Simulation summary

1. CsNb6I11 [P6322]: HSE06 theoretical band gap 1.2 eV
2. orthoenstatite magnesium metasilicate, Li(Mg), 8c site at fractional coordinates (0.14, 0.12, 0.51), growth optimized for forming this defect: r²SCAN with HSE06 band edges (remark: further charges may be stable) E_form (E_F at midgap) -0.10 eV
3. Ta₂TiSi₂ (100) [P4/mbm], 13.2-Å-thick slab: HSE06 (remark: doubtful: it includes the strain energy of another functional's geometry) surface energy γ 3.1 J/m^2
4. SnSrOTe [Pnma], at T = 300 K: r²SCAN+rVV10 lattice thermal conductivity along the a axis within a single 100 nm grain 0.83 W/m-K, phonon thermal conductivity in the b direction inside one 100 nm grain 1.4 W/m-K, grain-interior phonon thermal conductivity parallel to c at 100 nm grain size 0.84 W/m-K
5. Cs7SbH2Br2 [Imm2]: HSE06 theoretical smallest direct band-gap energy E_g,dir 1.57 eV, theoretical band gap with SOC 1.30 eV, theoretical E_g^dir (with SOC) 1.45 eV
6. brannerite-type manganese metavanadate: r²SCAN50 maximum local spin moment 4.626 μB
7. cubic ScN(100)/tetragonal ScVO₄(110) stack: r²SCAN+rVV10 with HSE06 band edges ΔE_v (ScN relative to ScVO₄) 3.73 eV, ΔE_c (ScN relative to ScVO₄) 0.52 eV
8. ordered Cd₀.₅Zn₀.₅Sn₀.₅Ge₀.₅O₂ [Pm]: r²SCAN formation energy from the elements -1.3 eV per atom
9. Ag₂IrBa₄ [C2/m]: r²SCAN maximum ρλ over the transport axes 59.4 ×10⁻¹⁶ Ω m²
10. InCs₄SbBr₁₂ [P4/mmm]: r²SCAN+rVV10 hull distance 0.0 meV per atom, cohesive energy per atom 2.85 eV per atom, crystallographic density D_x 4.61 g/cc, formation energy with SOC -1.386 eV per atom
11. silver monofluorophosphate (Ag₂PO₃F) [C2/c], holes: HSE06 + SOC (remark: The holes are so heavy that they may hop rather than move in bands, which the calculation assumes) thermopower at room temperature for a doping level of 1e+18 cm⁻³ 749 uV/K, thermopower at room temperature for a doping level of 1e+19 cm⁻³ 551 uV/K, thermopower at room temperature for a doping level of 1e+20 cm⁻³ 353 uV/K, thermopower at room temperature for a doping level of 1e+21 cm⁻³ 159 uV/K
12. RhSbS [P2₁3]: r²SCAN + SOC (remark: The undoped crystal's own electrons and holes change the coefficient by 10 μV/K or more up to 10¹⁸ per cm³ at 900 K, and the second set's often at heavier doping and lower temperature too. Those values hang on the gap, and on giving electrons and holes the same relaxation time. r2SCAN usually makes a gap too narrow. HSE06 gives these bands a gap of 1.43 eV) electrical conductivity per relaxation time σ/τ of the undoped material at 600 K 0.0010 ×10¹⁸ per Ω m s, electrical conductivity per relaxation time σ/τ of the undoped material at 900 K 0.048 ×10¹⁸ per Ω m s
13. Co₄La₈Sr [I4/m]: r²SCAN mean atoms-in-molecules (AIM) charge on Sr 0.58 e, mean atoms-in-molecules (AIM) charge on La 0.73 e, mean atoms-in-molecules (AIM) charge on Co -1.60 e
14. inverse spinel nickel gallate [Imma]: r²SCAN+U theoretical band gap 2.0 eV [measured: NiGa2O4 (alloy, Fd-3m): band gap 3.8 eV (film, spectroscopic ellipsometry)]
15. PbSr₃F₈ [I4/mmm]: r²SCAN hull distance 0.0 meV per atom, cohesive energy per atom 5.09 eV per atom, crystallographic density D_x 5.23 g/cc, formation energy with SOC -3.789 eV per atom
16. WNiP₂ [P6₃/mmc]: LDA V/N 13 Å³/atom
17. SrLaAu10 [Pmmm]: r²SCAN spectral reflectance R(λ) at 450 nm 46 %, spectral reflectance R(λ) at 550 nm 54 %, spectral reflectance R(λ) at 633 nm 65 %, spectral reflectance R(λ) at 650 nm 65 %
18. Sr2SiSe5 [Cm]: PBEsol lowest q = 0 optical phonon frequency ν_opt (minus sign if imaginary) 30.92 cm-1
19. L10 RhV: LDA density of states within about 0.4 eV of the Fermi energy 1.127 states/eV per atom
20. Al₃Ru₂Ca [P4/mmm]: PBEsol theoretical band gap 0.0 eV
21. SnBaS₂ [Pm]: HSE06 optical permittivity ε_opt 7.40, optical refractive index 2.72, optical birefringence 0.429, below-bandgap Fresnel reflectance 0.214, electronic polarizability volume 18.1 Å³ per formula unit
22. CoSi₃P₃ [P2₁]: r²SCAN optical permittivity ε_opt 16.3, lattice contribution to the static dielectric constant 3.27, optical refractive index 4.04, optical birefringence 0.111, below-bandgap Fresnel reflectance 0.364, electronic polarizability volume 21.4 Å³ per formula unit
23. GaAuPdSc [F4̄3m]: r²SCAN real part of the dielectric function at 633 nm -9.2, dielectric loss factor ε″ at 633 nm wavelength 9.0
24. Ta₂TiMgO₈ [C2], Bi(Ti), 1/4 substitution: TM total spin magnetic moment of the cell 1 μB, maximum local spin moment 0.174 μB
25. rubidium tetraiodozincate (Rb₂ZnI₄) [P2₁/m], (001)-oriented surface, top layer Rb, then I: r²SCAN+rVV10 E − E_VBM of occupied surface states 0.12 eV, mean of the two principal surface stresses (tension positive) 0.1 N/m
26. TlInS2-III [P63/mmc], at 300 K: r²SCAN third-order force as a percentage of the second-order force for classical thermal displacements 21, 4ph percentage of the scattering rate of heat-carrying modes 17, percentage contribution of tunneling to thermal conductivity 12
27. TlRaIO6 [P312], at 300 K: r²SCAN third-order force as a percentage of the second-order force for classical thermal displacements 14, 4ph percentage of the scattering rate of heat-carrying modes 14, percentage contribution of tunneling to thermal conductivity 8
28. RuCoNi [I4mm], (110) surface, 10.8 Å film: r²SCAN surface energy γ 2.4 J/m^2
29. AgMgCsS₂ [Cmme], ε_biax = -1.5% in the (010) plane: PBEsol V/N 26 Å³/atom
30. In4As3Sb [R3m], -1% biaxial strain in the (0001) plane: PET-OMAD-S (machine-learned potential) (remark: without LO-TO splitting) maximum zone-center phonon frequency (no LO-TO splitting) 214 cm-1
31. ordered Ba₀.₇₅Ca₀.₂₅Mg₂ [R3m]: r²SCAN (remark: metallic, and in good metals electrons carry most of the heat) B/G 1.79, longitudinal sound velocity v_L 3.94 km/s, transverse sound velocity 2.23 km/s, average elastic wave velocity v_m 2.48 km/s, Debye temp. 231 K, minimum phonon thermal conductivity 0.46 W/m-K
32. Dy₂(SO₃)₂(SO₄)·2H₂O [C2/c]: r²SCAN highest polar LO phonon frequency 3671 cm-1